compound; space group; method; remark; result; measured
monoclinic La2Mn2CSi2; C2/m; PBEsol+DMFT; -; γ 16.422 mJ/(mol K²); -
monoclinic Li2B6O9F2; Cc; r²SCAN; -; "CV at 50 K 42 J/(mol K); CV at 100 K 95 J/(mol K); CV at 200 K 188 J/(mol K); CV at 298 K 256 J/(mol K); CV at 600 K 376 J/(mol K); CV at 1000 K 431 J/(mol K)"; -
amorphous Zn31Mg30In29Ga10 oxide; -; r2SCAN+rVV10; a learned potential made the glass; "lattice vibrational entropy at 300 K 2.49 k_B per atom; vibrational zero-point energy 63.6 meV atom⁻¹"; -
tetragonal Y4MgGa3; P4/mmm; r²SCAN; -; "E_above_hull 107 meV atom⁻¹; cohesive energy of the solid 3.86 eV atom⁻¹; DOS at the Fermi level 0.56 per eV per atom; γ_band 10.48 mJ/(mol K²); crystallographic density Dx 5.19 g/cm^3"; -
A15 Mo3Ir; -; PBEsol+DMFT; -; γ 13.196 mJ/(mol K²); -
melt-quenched amorphous 29.2Al2O3·24.6La2O3·46.2HfO2; -; r2SCAN+rVV10; a learned potential made the glass; "lattice vibrational entropy at 300 K 2.38 k_B per atom; vibrational zero-point energy 70.2 meV atom⁻¹"; -
Yb5Si4; Pnma; r²SCAN; -; "E_above_hull 0.0 meV atom⁻¹; cohesive energy of the solid 3.91 eV atom⁻¹; DOS at the Fermi level 2.20 per eV per atom; γ_band 46.71 mJ/(mol K²); crystallographic density Dx 7.76 g/cm^3; spin-orbit-corrected formation energy per atom -0.746 eV atom⁻¹"; formation enthalpy -478.8 kJ/mol, or -0.5514 eV/atom (298 K, Knudsen effusion mass spectrometry and weight loss)
monoclinic Pd4BiP; P21/m; r²SCAN; -; "E_above_hull 91 meV atom⁻¹; cohesive energy of the solid 4.03 eV atom⁻¹; DOS at the Fermi level 0.41 per eV per atom; γ_band 5.82 mJ/(mol K²); crystallographic density Dx 10.71 g/cm^3; spin-orbit-corrected formation energy per atom -0.321 eV atom⁻¹"; -